Calculated properties

Task: estimate the r2SCAN+rVV10 result for Cs4ZnGe3Cl12 in R3m.
Answer: lowest optical phonon frequency ω_opt(Γ) 33 cm-1, highest Γ-point phonon frequency including LO–TO splitting 304 cm-1 and mean polar phonon frequency 80 cm-1

Task: estimate the r²SCAN result for Cu3AgZn4 in Im-3m.
Answer: E_f -0.05 eV atom⁻¹

Task: estimate the r2SCAN+rVV10 result for Ca2SbI in R-3m (remark: without LO-TO splitting).
Answer: highest Γ-point phonon frequency 210 cm-1

Q: What does r²SCAN give for AgZn in Fd-3m?
A: The mean density of states in a window of roughly ±0.2 eV centred on E_F is 0.238 states/eV per atom and the average Fermi velocity is 14.69 10⁵ m/s.

Q: What does r²SCAN give for ReTcZn in I4mm?
A: The density is 13.70 g/cm^3, the formation energy with respect to competing phases is 68 meV atom⁻¹, the crystal binding energy relative to isolated atoms is 5.09 eV atom⁻¹ and the N(E_F) is 0.37 per eV per atom.

Task: estimate the r²SCAN result for Ta2TcMn in Fm-3m.
Answer: total magnetic moment per atom 0.00 μB/atom

Q: What does HSE06@PBE give for the (100) surface of rutile SnO2 (4.8 Å film)?
A: The theoretical bandgap energy is 3.26 eV.
When bulk SnO2 (rutile, P42/mnm) is measured, the band gap is 3.7 eV (0 K).

Q: What does r²SCAN give for Cu (-2.25% biaxial strain in the (001) plane)?
A: The resistivity ρ at 300 K is 1.7 μΩ cm.
In the lab, unstrained Cu (fcc, Fm-3m) shows a resistivity of 1.71 μΩ cm (300 K).